{"formula": "wurtzite CdSe", "sg": "P63mc", "case": "Cr on Cd's site", "xc": "r²SCAN+rVV10 with HSE06 band edges", "ZPL position for electron capture by a center of charge +1 [eV]": 0.85, "relaxation energy for electron capture in charge state +1 [eV]": 0.29, "avg. phonon energy (e⁻ capture at q = +1) [meV]": 21, "lower bound on the Huang–Rhys factor S for electron capture in charge state +1": 14.3, "classical barrier for electron capture by multiphonon emission at a center of charge +1 [eV]": 0.27, "peak emission energy Eem for electron capture at charge +1 (if radiative) [eV]": 0.56}
{"formula": "Rh3CaO4", "sg": "Pm-3n, no. 223", "xc": "r²SCAN", "⟨μ_spin(Rh)⟩ including induced moments [μ_B]": 0.36}
{"formula": "cubic Y2O3", "case": "point defect V_Y", "xc": "HSE06", "metastable acceptor ionization energy (0/−) [eV]": 2.05, "metastable charge-state transition level (0/−) under the CBM [eV]": 3.61, "metastable charge-state transition level (−/2−) referenced to the VBM [eV]": 1.75, "metastable charge-state transition level (−/2−) under the CBM [eV]": 3.91, "metastable charge-state transition level (2−/3−) referenced to the VBM [eV]": 1.57, "metastable charge-state transition level (2−/3−) under the CBM [eV]": 4.08}
{"formula": "TaSc3O7", "sg": "C222_1, no. 20", "xc": "r²SCAN", "me* along c [m_0]": 1.4, "electron effective mass along the a axis [m_0]": 2.5, "electron m* (∥ b) [m_0]": 3.0}
{"formula": "SnTi2ZrSe8", "sg": "C2/m, no. 12", "xc": "rVV10", "compression modulus [GPa]": 36}
{"formula": "Cu2SiSe4", "sg": "I-42m, no. 121", "case": "(101) surface plane, film 4.7 angstroms in thickness", "xc": "PBEsol+DMFT", "calculated band gap Eg [eV]": 0.00}
{"formula": "CdZr2N", "sg": "Cmcm, no. 63", "xc": "optB88-vdW", "electronic DOS in a window of about ±0.2 eV centered on the Fermi energy [states/eV per atom]": 0.546}
{"formula": "MgPtBi", "sg": "F-43m", "case": "(331) surface", "xc": "r²SCAN", "surface energy γ [J/m^2]": 0.84}
{"formula": "Y3SiS2", "sg": "Immm, no. 71", "case": "(011) surface plane, outermost layer a half-occupied layer of Y, subsurface S, Y and Si", "xc": "r²SCAN", "azimuthally averaged tensile surface stress [N/m]": -0.2}
{"formula": "InSnCrCl6", "sg": "P3", "xc": "HSE06", "highest spin magnetic moment among all atomic sites [μ_B]": 2.880}
{"formula": "Zr2Te2Se", "sg": "P-3m1, no. 164", "xc": "r²SCAN+rVV10", "ρ × λ (worst axis) [×10⁻¹⁶ Ω m²]": 155}
{"formula": "GaInN2", "sg": "P3m1, no. 156", "xc": "GGA-PBEsol", "lowest q = 0 optical phonon frequency ν_opt (minus sign if imaginary) [cm^-1]": 105.0}
{"formula": "CaV4O20P4", "sg": "P-1, no. 2", "xc": "r²SCAN+U", "me* (DOS) [m_0]": 2.0, "conduction-band effective DOS at 300 K [per cm³]": 7e+19, "E(next same-spin CB) − E(lowest CB) [eV]": 0.22, "absolute energy difference between the majority- and minority-spin conduction band edges [eV]": 0.38, "effective mass (holes) [m_0]": 2.5, "valence band DOS mass [m_0]": 1.9}
{"formula": "Zn4CaBa", "sg": "Immm, no. 71", "xc": "r²SCAN", "unscreened Drude plasma frequency ħω_p [eV]": 4.53, "minimum unscreened ħω_p over polarizations [eV]": 3.60, "position of the lowest plasmon resonance [eV]": 10.08, "plasmonic quality factor −ε1/ε2 at 633 nm": 1.5, "solar absorptance αs (opaque) [%]": 29, "luminous transmittance of a 10 nm thick film [%]": 45}
{"formula": "PdCuP2O7", "sg": "C2/c, no. 15", "xc": "r²SCAN shifted to the HSE06 gap", "refractive index (589 nm, nearly ⊥ ab plane)": 1.83, "RI at 589 nm (along b)": 1.84, "refractive index for 589 nm light polarised at an angle of 7° to the a-axis": 1.93}
{"formula": "RuGe", "sg": "P6/mmm, no. 191", "case": "in the unit cell of FeGe", "xc": "HSE06", "lowest q = 0 optical phonon frequency ν_opt (minus sign if imaginary) [cm^-1]": -111.3}
{"formula": "CuNiZrSi2", "sg": "I-4m2, no. 119", "xc": "SevenNet-0 (machine-learned potential)", "average volume per atom [Å^3/atom]": 14.2}
{"formula": "MgPTe3", "sg": "C2/m, no. 12", "case": "at 300 kelvin", "xc": "r²SCAN+rVV10", "lattice thermal conductivity κL [W/m-K]": 2.2, "isotopically pure κph [W/m-K]": 2.2, "phonon thermal conductivity κph in grains of size 100 nm [W/m-K]": 1.5, "lattice thermal diffusivity (D_lat) [mm²/s]": 1.7, "isochoric heat capacity per unit volume [MJ/(m³ K)]": 1.27, "anharmonic linewidth/frequency (heat-capacity-weighted, %)": 2.4}
{"formula": "PbFCl-type CaBrF", "xc": "r²SCAN+rVV10", "electron effective mass in the ab plane [m_0]": 0.57, "me* along c [m_0]": 2.1}
{"formula": "C3H5F6FeN4O3P", "sg": "P-1", "xc": "r²SCAN+rVV10", "energy offset between the first and second valence bands [eV]": 0.00}
{"formula": "P63/mmc Ti3Al(10-10) on F-43m GaN(100)", "xc": "r²SCAN+rVV10", "remark": "this method failed a lab check: work of separation", "work of separation per unit area [J/m^2]": 5.63}
{"formula": "PdGd", "sg": "Cmcm, no. 63", "xc": "LDA", "E_f [eV atom⁻¹]": -0.86, "lab value": "formation enthalpy -165 kJ/mol (by direct synthesis calorimetry)"}
{"formula": "Nb4Pt", "sg": "R-3m", "xc": "HSE06", "calculated band gap Eg [eV]": 0.00}
{"formula": "Ru2NiCu", "sg": "P4/mmm", "case": "(110) surface, 9.0 Å film", "xc": "GGA-PBEsol", "electron work function [eV]": 4.94}
{"formula": "Sr3NaSbO6", "sg": "R-3c, no. 167", "case": "at 600 kelvin", "xc": "r²SCAN", "median phonon mean free path for heat conduction [nm]": 16, "median group speed of heat-conducting phonon modes [km s⁻¹]": 3.1, "median phonon lifetime (heat-carrying modes) [ps]": 4.4}
{"formula": "Hg3AsS4Br", "sg": "P6_3mc, no. 186", "xc": "r²SCAN", "u_rms,∥c(Hg, 298 K) [Å]": 0.236, "Hg RMS displacement ⊥ c at 298 K [Å]": 0.147, "u_rms,∥c(As, 298 K) [Å]": 0.146, "As RMS displacement ⊥ c at 298 K [Å]": 0.121, "u_rms,∥c(S, 298 K) [Å]": 0.164, "S RMS displacement ⊥ c at 298 K [Å]": 0.126}
{"formula": "Mg2NbZn3", "sg": "P4/mmm", "xc": "HSE06", "lowest q = 0 optical phonon frequency ν_opt (minus sign if imaginary) [cm^-1]": 80.23}
{"formula": "CoNb4Zr", "sg": "P4/mmm, no. 123", "xc": "HSE06", "electronic DOS in a window of about ±0.2 eV centered on the Fermi energy [states/eV per atom]": 0.954}
{"formula": "ZrTeS", "sg": "P6_3mc, no. 186", "xc": "r²SCAN+rVV10", "PDOS(EF) of zirconium 4d orbitals per eV per atom of Zr": 0.088, "PDOS(EF) of tellurium 5s orbitals per eV per atom of Te": 0.001, "PDOS(EF) of tellurium 5p orbitals per eV per atom of Te": 0.010, "PDOS(EF) of sulfur 3p orbitals per eV per atom of S": 0.021}
{"formula": "Tl2Mg(SeO4)2·6H2O", "sg": "P21/c", "xc": "r²SCAN", "main component Vzz of the EFG tensor at Tl [×10²¹ V/m²]": -3.93, "asymmetry parameter of the electric field gradient at Tl": 0.77, "main component Vzz of the EFG tensor at Mg [×10²¹ V/m²]": -0.83, "asymmetry parameter of the electric field gradient at Mg": 0.49, "absolute value of the nuclear quadrupole coupling constant of magnesium [MHz]": 4.00, "highest Mg NQR frequency [MHz]": 1.15}
{"formula": "monoclinic ZrO2", "xc": "r²SCAN+rVV10", "effective isotropic shear modulus μ [GPa]": 93.3, "aggregate Young's modulus [GPa]": 237, "isotropic Poisson's ratio": 0.268, "single-crystal elastic constant C11 [GPa]": 305, "single-crystal elastic constant C12 [GPa]": 172, "single-crystal elastic constant C13 [GPa]": 73.8, "lab value": "shear modulus 97 GPa (baddeleyite), Young's modulus 250 GPa (monoclinic), Poisson's ratio 0.3 (monoclinic, ceramic)"}
{"formula": "Cr5Sr9O18", "sg": "Cmc2_1, no. 36", "xc": "r²SCAN+U", "elastic stiffness constant C11 [GPa]": 217, "elastic stiffness constant C12 [GPa]": 67.8, "elastic stiffness constant C13 [GPa]": 69.8, "elastic stiffness constant C22 [GPa]": 214, "elastic stiffness constant C23 [GPa]": 69.2, "elastic stiffness constant C33 [GPa]": 212}